{"formula": "C7H7CoNO6", "sg": "C2/c", "xc": "r2SCAN+rVV10", "magnetic moment per atom [μB per atom]": 0.00}
{"formula": "Pt3PdY2Ge4", "sg": "P-4m2", "xc": "DFT-r2SCAN", "reflectivity (450 nm) [%]": 40, "reflectivity (550 nm) [%]": 45, "reflectivity (633 nm) [%]": 56, "reflectivity (650 nm) [%]": 56}
{"formula": "CuLi4NBrCl", "sg": "Imm2", "case": "biaxially strained by -0.5% in the (010) plane", "xc": "DFT-HSE06", "theoretical VBM–CBM gap [eV]": 2.38}
{"formula": "ScHf3Ge4", "sg": "Pm", "xc": "DFT-r2SCAN", "maximum ρλ over the transport axes [×10⁻¹⁶ Ω m²]": 32.3}
{"formula": "Ag3PtBa6", "sg": "P21/c", "xc": "DFT-r2SCAN", "avg. Bader charge (Ba) [e]": 1.03, "avg. Bader charge (Pt) [e]": -1.85, "avg. Bader charge (Ag) [e]": -1.45}
{"formula": "AlLaSrBaO5", "sg": "Fmmm", "xc": "an estimate of Ce³⁺'s light (PBEsol ΔSCF and a learned potential's force constants, scaled to measurement)", "estimated E_em (Ce³⁺, 5d→4f) [eV]": 2.40}
{"formula": "LaFeNb2O7Br", "sg": "P4/mmm", "xc": "PBEsol+DMFT", "highest long-lived on-site d-electron moment in the paramagnetic (PM) phase [μB]": 3.812, "largest instantaneous d-shell magnetic moment [μB]": 3.842}
{"formula": "ZrHf3N", "sg": "Pm-3m", "xc": "DFT-r2SCAN", "Im ε_inter at ħω = 0.5 eV": 40, "Im ε_inter at ħω = 0.75 eV": 30, "Im ε_inter at ħω = 1 eV": 25, "Im ε_inter at ħω = 1.25 eV": 29, "Im ε_inter at ħω = 1.5 eV": 30, "Im ε_inter at ħω = 2 eV": 19}